Simulation summary

| Crystal | Space group | Case | Theory | Remark | Result | experiment |
|---|---|---|---|---|---|---|
| TiGaBa2Te5 | Cmc2_1 | - | r2SCAN+rVV10 | - | energy above the convex hull 36 meV/atom; atomization energy per atom 4.04 eV per atom; ρ 5.67 g/cm3; heat of formation with spin-orbit effects included -1.268 eV per atom | - |
| Li4SmEr3Se8 | R-3m | - | r²SCAN | - | hole effective mass in the ab plane 1.8 m0; c-axis hole effective mass 0.36 m0 | - |
| Pt2Gd | Fd-3m | - | LDA | in its own antiferromagnetic order | net spin moment 0.00 μB per atom | net moment 2.33 μB/atom (roughly, by magnetic measurements) |
| Cr3B4 | Immm | - | r²SCAN | - | lowest optical phonon frequency at Γ (imaginary shown as negative) 181.1 cm⁻¹ | - |
| NaCl-type ScSb | - | - | PBEsol + spin-orbit coupling | - | highest phonon energy ħω_max 30 meV | - |
| Hf4CN2 | I-4m2 | - | PET-MAD-S 1.6 (machine-learned potential) | - | G_VRH 146.8 GPa; polycrystalline Young's modulus (Hill) 350.9 GPa; second-order elastic constant C11 428.8 GPa; second-order elastic constant C12 74.81 GPa; second-order elastic constant C13 76.22 GPa; second-order elastic constant C33 411.8 GPa | - |
| TiV4Fe5 | P4/mmm | - | r²SCAN | - | net spin moment 0.37 μB per atom | - |
| GaPd | Pm-3m | - | GGA-PBEsol | - | density of states within about 0.2 eV of the Fermi energy 0.333 states/eV per atom; average Fermi velocity 8.810 10⁵ m/s | - |
| Ce2NCl3 | Ibam | (011) surface, ending in Ce over Cl, from the bulk band edges | r2SCAN+U | - | surface IP 3.64 eV | - |
| Ti5Zn2Sn | I4/mmm | - | r²SCAN | - | perceptual lightness L* 77; a* -1; yellowness (b*) 3; C* (CIELAB color) 3 | - |
| Sc3PtGa2AlGe2 | Amm2 | - | r²SCAN | - | electronic density of states at the Fermi level N(EF) 0.44 per eV per atom | - |
| zircon (ZrSiO4) | - | point defect Se_O, 1 of 32 replaced | HSE06 | - | ΔE_sub 6.89 eV | - |
| LiTlThS3 | Cmcm | - | r2SCAN+rVV10 shifted to the HSE06 gap | - | long-wavelength index of refraction 2.47; high-frequency dielectric constant ε∞ 6.09; 589 nm refractive index 2.63; Δn(λ → ∞) 0.116; birefringence at a wavelength of 589 nm 0.137; Abbe number (νd) 12 | - |
| Ba2SiTe4 | P2_1/m | free holes | r2SCAN + spin-orbit coupling | - | Seebeck coefficient (1e+18 cm⁻³ doping, 900 K) 616 uV/K; Seebeck coefficient (1e+19 cm⁻³ doping, 900 K) 421 uV/K; Seebeck coefficient (1e+20 cm⁻³ doping, 900 K) 232 uV/K; Seebeck coefficient (1e+21 cm⁻³ doping, 900 K) 87 uV/K | - |
| C18H20Au2N8 | P-1 | - | r2SCAN+rVV10 shifted to the HSE06 gap | - | long-wavelength index of refraction 1.83; high-frequency dielectric constant ε∞ 3.34; 589 nm refractive index 1.88; Δn(λ → ∞) 0.319; birefringence at a wavelength of 589 nm 0.347; Abbe number (νd) 23 | - |
| BaCl2·H2O | Pnma | point defect Vac_H, Wyckoff 4c, x = 0.08, y = 0.25, z = 0.66 | r2SCAN with HSE06 band edges | - | E_ZPL (electron capture, initial charge 0) 4.74 eV; lattice relaxation energy for electron capture by the 0 charge state 1.78 eV; average phonon energy ⟨ħω⟩ for electron trapping at a defect of charge 0 63 meV; configuration-coordinate crossing-point barrier for electron capture by the 0 charge state 1.23 eV; vertical emission energy for radiative electron capture by the 0 state 2.96 eV; emission bandwidth at 300 K for electron capture by a center of charge 0 0.86 eV | - |
| Sn2MgO2Cl2 | C2/m | - | HISS | - | theoretical energy gap 3.31 eV | - |
| Dy2Se2S | Immm | - | HSE06 | 4f levels left out | theoretical direct gap Eg^dir 2.28 eV; theoretical Eg (with SOC) 1.67 eV | - |
| ZrHf3Mg3 | P6_3/m | - | r²SCAN | - | lattice parameter along the a axis 8.488 Å; cell length c 4.967 Å | - |
| RuCo2YC | P4/mmm | - | r²SCAN | - | d ln M/d ln V 3.18; bulk modulus B 172 GPa | - |
| Zn2MnSr2As2O2 | I4/mmm | - | r²SCAN | - | shear elastic modulus 42.7 GPa; modulus of elasticity 107 GPa; Poisson ratio (ν) 0.25; ρ 5.67 g/cm3; bulk modulus B 68.1 GPa; universal anisotropy 0.58 | - |
| CdPdNpO6 | P-31c | - | r²SCAN | - | hole effective mass in the ab plane 32 m0 | - |
| Gd2Ge2O7 | P4_12_12 | - | r²SCAN | - | net spin moment 0.00 μB per atom | - |
| RuMn2Ti3Si3 | Amm2 | - | r²SCAN | - | magnitude of CQ(Ru) 125 MHz; highest-frequency Ru NQR line 37.3 MHz | - |
| NiHf2N2 | I4/mmm | - | r²SCAN | - | E_f -1.56 eV per atom | - |
| Zr2S3 | P-31c | neutral S vacancy, 40-atom cell | r2SCAN+SOC | - | density of states within about 0.4 eV of the Fermi energy 0.457 states/eV per atom | - |
| HgFe2Sc6 (010) | Immm | - | r²SCAN | - | work function Φ 2.92 eV | - |
| SnCa2Br6 | P-31m | - | r2SCAN+rVV10 | - | electron density-of-states effective mass 1.8 m0; effective density of states for electrons at T = 300 K 6e+19 cm^-3; energy separation between the two lowest conduction bands 0.44 eV; hole mass 1.2 m0; m*_DOS,h 1.2 m0; effective density of states for holes at T = 300 K 3.2e+19 cm^-3 | - |
| MgCsH3 | R-3m | - | r²SCAN | - | high-frequency dielectric constant ε∞ 3.37; lattice contribution to the permittivity ε_latt 4.51; refractive index 1.84; birefringence Δn 0.002; optical reflectivity at photon energies below Eg 0.087; electronic polarizability 8.77 Å³ per formula unit | - |
| InNi2Zr2Sb | I-42d | free holes | HSE06 + spin-orbit coupling | - | Seebeck coefficient (1e+18 cm⁻³ doping, 300 K) 656 uV/K; Seebeck coefficient (1e+19 cm⁻³ doping, 300 K) 458 uV/K; Seebeck coefficient (1e+20 cm⁻³ doping, 300 K) 261 uV/K; Seebeck coefficient (1e+21 cm⁻³ doping, 300 K) 86 uV/K | - |
| Ru4VGe3 | I4/mmm | - | r²SCAN | - | lattice parameter along the a axis 4.242 Å; cell length c 12.06 Å; ρ 10.30 g/cm3; average nearest-neighbor distance 2.581 Å | - |
| BiPmK2Se4 | P2/m | - | HSE06 | 4f levels left out | theoretical energy gap 2.50 eV | - |